Simulation summary

rhombohedral Rb₈I₅Br₃ (#166) by r2SCAN+rVV10 => convex hull distance ΔE_hull 8 meV/atom, cohesive energy of the solid 2.95 eV per atom, density 3.56 g/cm3, formation enthalpy with spin-orbit coupling -1.796 eV per atom
MgCdPtO4 (Imma) by r²SCAN => E_form -1.53 eV per atom
monoclinic KTeOF₃ (#4) by r2SCAN shifted to the HSE06 gap => refractive index nb at 589 nm 1.55, n (λ = 589 nm, E at 26° to a) 1.56, principal refractive index at 589 nm (axis inclined 36° to c) 1.61
rhombohedral Ga₃Al₅P₄As₄ (#160), neutral antisite arsenic on the gallium sublattice (As_Ga) (next to 1 As and 3 P), 48-atom host supercell, chemical potentials taken from the elemental phases by r²SCAN => ΔEf 2.56 eV
K2LiAlBi2 (Ibam) by r2SCAN+rVV10 => convex hull distance ΔE_hull 0.0 meV/atom, cohesive energy of the solid 2.58 eV per atom, density 4.70 g/cm3, formation enthalpy with spin-orbit coupling -0.510 eV per atom
rhombohedral SnBi₃ (#166) by r2SCAN+rVV10 => imaginary part of the dielectric constant due to interband transitions at 0.5 eV 103, imaginary part of the dielectric constant due to interband transitions at 0.75 eV 83, imaginary part of the dielectric constant due to interband transitions at 1 eV 64, imaginary part of the dielectric constant due to interband transitions at 1.25 eV 61, imaginary part of the dielectric constant due to interband transitions at 1.5 eV 62, imaginary part of the dielectric constant due to interband transitions at 2 eV 30
rutile-type ZnF₂, oxygen incorporated on the fluorine sublattice (O_F), at the chemical potential limit most favorable to the defect by r2SCAN with HSE06 band edges (remark: further charges may be stable) => formation energy in the +1 charge state with the Fermi level at the valence band maximum 1.75 eV, formation energy in the 0 charge state with the Fermi level at the valence band maximum 1.64 eV, formation energy in the -1 charge state with the Fermi level at the valence band maximum 4.89 eV
Ba3SnO (Imma) by r²SCAN => compression modulus 40 GPa
orthorhombic Sc₃AsSe₂ (#71), (010)-oriented surface, outermost layer Sc₃AsSe₂, subsurface Sc₃AsSe₂ by r²SCAN => Δz of surface Sc (positive away from the slab center) -0.17 Å, Δz of surface As (positive away from the slab center) 0.14 Å, Δz of surface Se (positive away from the slab center) 0.19 Å
vulcanite CuTe (#59) by r2SCAN+D3(BJ) => V/N 22.4 Å³ per atom [lab value: volume = 22.45 Å³/atom (diffraction)]
monoclinic ZnSnNb₂O₈ (#15) by DD-RSH-CAM with spin-orbit coupling => calculated excess of the smallest direct bandgap over the fundamental bandgap at the DD-RSH-CAM level 0.08 eV
rhombohedral NiCu₄ (#166) by r²SCAN => intensity reflection coefficient at 450 nm 59 %, intensity reflection coefficient at 550 nm 65 %, intensity reflection coefficient at 633 nm 69 %, intensity reflection coefficient at 650 nm 70 %
Ag3ZnF7 (Cm) by r²SCAN => electric field gradient (EFG) Vzz at zinc nuclei 3.55 ×10²¹ V/m², quadrupole asymmetry parameter for zinc 0.10, magnitude of e²qQ/h at the Zn site 10.5 MHz, max. NQR freq. (Zn) 3.13 MHz
triclinic KAg₂MnCl₈ (#2) by r2SCAN+U+rVV10 => conduction-band density-of-states effective mass 4.9 m0, effective conduction band density of states (300 K) 2.8e+20 cm⁻³, energy distance to the next-lowest conduction band with the same spin orientation 0.20 eV, mh* 3.0 m0, m*_DOS,h 6.4 m0, Nv at 300 K 4.1e+20 cm⁻³
monoclinic CCl₃F₃Ge (#12), +1% uniaxial strain parallel to [100] by rVV10 => strain energy Es 0.098 meV/atom, uniaxial stress σ (positive in tension) 0.159 GPa
orthorhombic Bi₂SiO₅ (#36), oxygen self-interstitial (Oᵢ) by HSE => transition level ε(+3/+2) measured from the VBM 0.51 eV, transition level ε(+3/+2) measured down from the CBM 3.51 eV
orthorhombic Ti₄GaN₂ (#63) by linear response in r2SCAN => electron-phonon coupling constant 0.31
tetragonal SrNi₄Ga₈ (#139) by r²SCAN => bandwidth of hyperbolic dispersion 0.00 eV, mean imaginary dielectric constant ε₂ due to interband transitions at wavelengths of 800 to 2500 nm 42
tetragonal Rh₂CuIn (#123) by r²SCAN => In 5p PDOS per atom integrated over occupied states 2.1, occupied In 5p band center relative to the Fermi level -3.78 eV
orthorhombic Ti₅P₃ (#62) by GGA-PBEsol => ρ(300 K) 190.0 μΩ cm
F-43m BeTe(110) on I-42d ZnGeAs2(110), fit 4 by r2SCAN+rVV10 with dielectric-dependent hybrid r2SCAN band edges (remark: this method missed its lab check) => VBO (BeTe relative to ZnGeAs₂) -0.54 eV, CBO (BeTe relative to ZnGeAs₂) 1.21 eV
46.5ZnO·16.3In₂O₃·20.9HfO₂·16.3GeO₂ glass by r2SCAN+rVV10 (remark: a learned potential made the glass; this method failed its lab check; its conductivities tend to be low) => vibrational thermal conductivity at 100 K in the Allen–Feldman model 0.420 W m⁻¹ K⁻¹, vibrational thermal conductivity at 150 K in the Allen–Feldman model 0.550 W m⁻¹ K⁻¹, vibrational thermal conductivity at 200 K in the Allen–Feldman model 0.639 W m⁻¹ K⁻¹, vibrational thermal conductivity at 250 K in the Allen–Feldman model 0.701 W m⁻¹ K⁻¹, vibrational thermal conductivity at 400 K in the Allen–Feldman model 0.797 W m⁻¹ K⁻¹, vibrational thermal conductivity at 500 K in the Allen–Feldman model 0.826 W m⁻¹ K⁻¹
monoclinic CaZnF₄ (#14) by r²SCAN => dNN(Zn–F) 1.94 Å, dNN(Ca–F) 2.21 Å
Sr2Ni2Si (R-3m) by r2SCAN+rVV10 => exfoliation energy (E_exf) 53.0 meV/Å², layer exfoliation energy (ΔE_exf) 148 meV/atom, exfoliation energy relative to a lower-energy bulk stacking 59.9 meV/Å², monolayer density of states at the Fermi level 0.65 per eV per atom, work function W of the 2D sheet 3.28 eV